Benchmark for rock-salt LaS

Debye temperature
- calculated, DFT-r2SCAN: 311.3 K
- calculated, DFT-PBEsol: 313.2 K
- calculated, DFT-HSE06: 311.3 K
- calculated, PBEsol+D3(BJ): 322.5 K
- calculated, optB88-vdW: 290.6 K
- calculated, DFT (LDA): 316.6 K
- calculated, MS2: 309.4 K
- calculated, MACE-MPA-0 (machine-learned potential): 299.8 K
- calculated, DFT-PBE: 304.1 K
- calculated, SevenNet-l3i5 (machine-learned potential): 261.8 K
- calculated, PW91: 301.4 K
- calculated, AM05: 312.4 K
- calculated, r2SCAN+rVV10: 311 K
- calculated, WC: 311 K
- lab: 276 K (NaCl type, calorimetric, from specific heat at helium temperatures)

Superconducting temperature
- calculated, isotropic Eliashberg theory in r2SCAN: 0.3 K
- calculated, r2SCAN, by Allen and Dynes formula: 0.39 K
- calculated, DFT-r2SCAN: 0.34 K
- calculated, r2SCAN, by McMillan's formula: 0.38 K
- lab: 0.84 K
- lab: 0.8 K
- lab: 0.87 K (NaCl type)

Bulk modulus
- calculated, vdW-DF2: 69.6 GPa
- calculated, DFT (LDA): 95.91 GPa
- calculated, revPBE+D3: 88 GPa
- calculated, DFT-r2SCAN: 84.6 GPa
- calculated, rev-vdW-DF2: 85.7 GPa
- calculated, LAK: 78.3 GPa
- calculated, PBE+D3(BJ): 87.78 GPa
- calculated, DFT-HSE06: 87 GPa
- calculated, PW91: 80.24 GPa
- calculated, PET-OMat, Reuss's bound at 300 K, on a structure that the potential relaxed and DFT didn't: 76.1 GPa
- calculated, DFT-PBE: 81 GPa
- calculated, revTPSS: 85.2 GPa
- calculated, DFT-PBEsol: 90.39 GPa
- calculated, PBE0: 87.8 GPa
- lab: 89 GPa
- lab: 83 GPa (fcc)

Band gap
- calculated, DFT-PBEsol: 0.00 eV
- calculated, r2SCAN+D3(BJ)-ATM: 0.00 eV
- calculated, rev-vdW-DF2: 0.00 eV
- calculated, revTPSS: 0.00 eV
- calculated, DFT-HSE06: 0.00 eV
- calculated, DFT-PBE: 0.00 eV
- calculated, r2SCAN+D3(BJ): 0.00 eV
- calculated, r2SCAN+rVV10: 0.00 eV
- calculated, PBE+SOC: 0.00 eV
- calculated, PBEsol+D3(BJ): 0.00 eV
- calculated, DFT (LDA): 0.00 eV
- calculated, r2SCAN+D4: 0.00 eV
- calculated, SCAN: 0.00 eV
- calculated, DFT-r2SCAN: 0.00 eV
- lab: 0 eV (a metal, no gap)

Melting point
- calculated, DFT-PBEsol: 2599 K
- lab: 2330 °C, or 2603 K
- lab: 2300 °C, or 2573 K

Volume
- calculated, rSCAN: 25.46 Å³/atom
- calculated, r2SCAN-L: 25.26 Å³/atom
- calculated, PBEsol, at 300 K with vibrations, on the crystal relaxed again in that: 24.69 Å³/atom
- calculated, DFT (LDA): 24.03 Å³/atom
- calculated, PET-MAD-S 1.6 (machine-learned potential): 25.6 Å³/atom
- calculated, PBE0: 25.14 Å³/atom
- calculated, DFT-PBE: 25.44 Å³/atom
- calculated, DFT-r2SCAN: 25.52 Å³/atom
- calculated, r2SCAN+SOC: 25.52 Å³/atom
- calculated, r2SCAN+rVV10: 25.23 Å³/atom
- calculated, LAK: 26.57 Å³/atom
- calculated, DFT-PBEsol: 24.46 Å³/atom
- calculated, DFT-HSE06: 25.12 Å³/atom
- calculated, PBE+D3: 24.73 Å³/atom
- lab: 24.24 Å³/atom (diffraction)

Heat capacity at 300 K
- calculated, DFT-PBEsol: 47.9 J/(K mol LaS)
- calculated, r2SCAN+rVV10, quasi-harmonic to first order, at constant pressure, with the electrons' part, if any: 48 J/(K mol LaS)
- calculated, r2SCAN, quasi-harmonic to first order, at constant pressure, with the electrons' part, if any: 48.2 J/(K mol LaS)
- calculated, PBEsol, quasi-harmonic to first order, at constant pressure, with the electrons' part, if any: 48 J/(K mol LaS)
- lab: 11.498 cal/(mol K) (heat capacity, 298 K)

Formation energy
- calculated, DFT-PBE: -2.169 eV/atom
- calculated, optB88-vdW: -2.435 eV/atom
- calculated, DFT-r2SCAN: -2.435 eV/atom
- calculated, vdW-DF2: -2.264 eV/atom
- calculated, WC: -2.247 eV/atom
- calculated, DFT (LDA): -2.293 eV/atom
- calculated, r2SCAN+D3: -2.476 eV/atom
- calculated, PBE0: -2.363 eV/atom
- calculated, r2SCAN+D4: -2.469 eV/atom
- calculated, DFT-PBEsol: -2.244 eV/atom
- calculated, BEEF-vdW, with its ensemble's spread: -2.184 eV/atom
- calculated, RPA, on the r2SCAN+rVV10 structure: -2.31 eV/atom
- calculated, PET-MAD-S 1.6 (machine-learned potential): -2.451 eV/atom
- calculated, DFT-HSE06: -2.355 eV/atom
- lab: -456 kJ/mol, or -2.363 eV/atom (formation enthalpy, 298 K)

Density
- calculated, DFT-PBEsol: 5.805 g/cm³
- calculated, DFT (LDA): 5.913 g/cm³
- calculated, DFT-r2SCAN: 5.56 g/cm³
- calculated, DFT-PBE: 5.591 g/cm³
- calculated, r2SCAN+rVV10: 5.63 g/cm³
- lab: 5.75 g/cm³ (293 K)

Thermal expansion at 300 K
- calculated, PBEsol, quasi-harmonic to first order: 9.2 10⁻⁶/K
- calculated, r2SCAN+rVV10: 9.7 10⁻⁶/K
- calculated, r2SCAN, quasi-harmonic to first order: 9.9 10⁻⁶/K
- calculated, DFT-PBEsol: 9.677 10⁻⁶/K
- calculated, r2SCAN+rVV10, quasi-harmonic to first order: 9.3 10⁻⁶/K
- calculated, DFT-r2SCAN: 10.4 10⁻⁶/K
- lab: 11.6 10⁻⁶/K (300 K)